Within DFT (r2SCAN), Ga₅IrU (space group P4/mmm, No. 123) is found to have a volume of 18.1 Å³/atom. Experiment gives it a volume of 17.96 Å³/atom (diffraction).

Within DFT (r2SCAN), AuCaPd₄Sn₂ (space group R3̄m, No. 166) is found to have an absorption of a small sphere in water (400 to 700 nm) of 23 μm²/μm³ and an absorption of a small sphere in water (700 to 1350 nm) of 6.4 μm²/μm³.

Within DFT (r2SCAN), O₁₂TaTi₅ (space group C2/m, No. 12) is found to have a net magnetic moment of 0.06 μB/atom.

Within DFT (r2SCAN), NiRh₂Ta (space group I4/mmm, No. 139) is found to have a density of states within about 0.2 eV of the Fermi level of 0.998 states/eV per atom and a mean Fermi velocity of 3.137 10⁵ m/s.

Within DFT (PBEsol), AuGeSc (space group F4̄3m, No. 216) is found to have a formation energy of -0.75 eV/atom.

Mo₂S₄V (space group C2/c, No. 15) was studied in DFT (r2SCAN), where its shear modulus equals 70.4 GPa, its Young's modulus equals 172 GPa, its Poisson ratio equals 0.22, its density equals 5.31 g/cm³, its hydrostatic bulk modulus equals 100 GPa and its universal anisotropy index equals 0.23.

Within DFT (r2SCAN), Sc4Rh2InGa (space group R-3m) is found to have a wavelength (dip in reflectance) of 580 nm and a reflectance (dip in reflectance) of 27 %.

amorphous (In₂O₃)₀.₃₀₇(SnO₂)₀.₄₀₅(SiO₂)₀.₂₈₈ was studied in r2SCAN+rVV10 (remark: a learned potential made the glass), where its mean Born charge (In) equals 3.29 e, its mean Born charge (O) equals -1.99 e, its mean Born charge (Si) equals 3.31 e and its mean Born charge (Sn) equals 3.95 e.

Within PET-OMat-S (machine-learned potential), NbNiZr₇ (space group Fmm2, No. 42) (remark: doubtful: it relaxed to a cell whose proportions differ from the given one's by over 8%) is found to have a volume of 20.8 Å³/atom.

CaO₄Rb₂Zn₂ (space group C2/m, No. 12) was studied in DFT (r2SCAN), where its energy above hull equals 33 meV/atom, its cohesive energy equals 3.85 eV/atom and its density equals 4.61 g/cm³.

Within PBEsol, with the gap widened to HSE06's, GeHg₂Se₄ (space group I4̄, No. 82) (carriers: holes) is found to have an electronic permittivity with the gap widened to HSE06's of 9.1 and a static permittivity with the gap widened to HSE06's of 16.1.

Within DFT (r2SCAN), HfInZr₂ (space group P4/mmm, No. 123) is found to have a colour CIELAB (L*) of 78, a colour CIELAB (a*) of 3, a colour CIELAB (b*) of 5 and a colour CIELAB (C*) of 6.

AlGe₇Zr₄ (space group I4̄m2, No. 119) was studied in DFT (r2SCAN), where its formation energy equals -0.64 eV/atom.

GeNi₆Ti (space group P4/mmm, No. 123) was studied in DFT (r2SCAN), where its states at the Fermi level per eV per atom of its element (Ti 3d) equals 0.17, its states at the Fermi level per eV per atom of its element (Ni 3d) equals 0.34, its states at the Fermi level per eV per atom of its element (Ge 4s) equals 0.011 and its states at the Fermi level per eV per atom of its element (Ge 4p) equals 0.18.

Pm-3m MgAu(110) on C2/m Hf2Te(001) was studied in r2SCAN+rVV10, where its work of separation equals 1.17 J/m², its shortest distance across equals 2.84 Å and its contact potential equals 0.76 eV.

Within DFT (r2SCAN), CuPd₃S (space group P2₁, No. 4) is found to have a colour CIELAB (L*) of 81, a colour CIELAB (a*) of -1, a colour CIELAB (b*) of 6 and a colour CIELAB (C*) of 6.

Sr2MgHfS5 (space group Cmc21) was studied in DFT (r2SCAN), where its electron Frohlich coupling equals 2.56, its electron polaron binding equals 82 meV, its electron polaron mass equals 1.2 m_e, its hole Frohlich coupling equals 2.83, its hole polaron binding equals 91 meV and its hole polaron mass equals 1.7 m_e.

Ca₃Mg₅O₂₄Si₈ (space group P1, No. 1) was studied in DFT (r2SCAN), where its elastic constant (C44) equals 60.0 GPa, its elastic constant (C55) equals 71.0 GPa, its elastic constant (C66) equals 70.9 GPa, its elastic constant (C14) equals -8.0 GPa, its elastic constant (C15) equals -37.2 GPa and its elastic constant (C16) equals 39.3 GPa.

an AlFeH₆Na(331) slab (space group F4̄3m, No. 216) (spin-restricted) was studied in DFT (r2SCAN) (remark: may be polar), where its surface energy equals 0.67 J/m2.

Within DFT (r2SCAN), half-Heusler CoSbZr (remark: signs depend on the cell's orientation) is found to have a piezoelectric stress coefficient (e14) of -0.42 C/m².

AgO₈P₂Pd₂ (space group Fddd, No. 70) (temperature: 300 K) was studied in DFT (r2SCAN), where its median speed (heat carriers along the worst direction) equals 2.2 km/s and its median lifetime (heat carriers along the worst direction) equals 19 ps.

LiYbCd (space group P-6m2) was studied in DFT (r2SCAN), where its volume equals 25.0 Å³/atom.

IrRh₃ (space group Cmmm, No. 65) was studied in DFT (r2SCAN), where its nearest neighbours (Ir–Ir) equals 2.69 Å and its nearest neighbours (Rh–Rh) equals 2.69 Å.

Within DFT (PBEsol), arsenic incorporated on the nitrogen sublattice (site 4 of 6) in CN₆NbW₆ (space group P3m1, No. 156) (4.17% As doping) (remark: doubtful: this method may have relaxed the cell to another structure than the given one) is found to have a density of states within about 0.4 eV of the Fermi level of 0.394 states/eV per atom.

AlO₃Sc (space group R3̄, No. 148) was studied in DFT (r2SCAN), where its volume equals 10.0 Å³/atom. Experiment gives AlO3Sc (Pnma) a volume of 9.30 Å³/atom (diffraction).

Vanadium incorporated on the titanium sublattice in β-Bi₂O₁₁Ti₄ was studied in r2SCAN, against HSE06's band edges, where its defect's donor level, below the conduction-band bottom equals 1.25 eV, its defect's acceptor level, above the valence-band top equals 2.78 eV and its defect's deepest level, from the nearer band edge equals 1.25 eV.

SbSe₂ (space group R3̄m, No. 166) was studied in r2SCAN+rVV10, where its width of hyperbolic range equals 0.20 eV and its mean interband ε2 from 800 to 2500 nm equals 2.2.

Within HSE06+D3, beta-oxygen (O) (biaxially strained by -2% in the (0001) plane) (remark: doubtful) is found to have a hole mass (harmonic mean over directions) of 4.591 m_e.

Y3InO (space group C2/c) was studied in DFT (r2SCAN), where its plasma frequency equals 2.27 eV, its rms Fermi velocity equals 3.45 ×10⁵ m/s, its resistivity times mean free path equals 35.4 ×10⁻¹⁶ Ω m², its lowest plasma frequency equals 1.54 eV, its highest plasma frequency equals 3.04 eV and its resistivity times mean free path along best axis equals 21.5 ×10⁻¹⁶ Ω m².

Copper in an interstitial position in BCa₃O₃Sb (space group P6₃/mmc, No. 194) was studied in r2SCAN, against HSE06's band edges, where its defect's donor level, below the conduction-band bottom equals 0.96 eV, its defect's acceptor level, above the valence-band top equals 2.09 eV and its defect's deepest level, from the nearer band edge equals 0.96 eV.

Within HSE06 with spin–orbit coupling, mobile electrons in BiMg₂O₆P (space group Cmcm, No. 63) is found to have a highest power factor over relaxation time (300 K) of 11 ×10¹⁰ W/(m K² s), a highest power factor over relaxation time (600 K) of 21 ×10¹⁰ W/(m K² s) and a highest power factor over relaxation time (900 K) of 27 ×10¹⁰ W/(m K² s).

Within r2SCAN+rVV10, CdHg₃S₄ (space group I4̄2m, No. 121) is found to have an electron mass (in the ab plane) of 0.042 m_e and an electron mass (along c) of 0.042 m_e.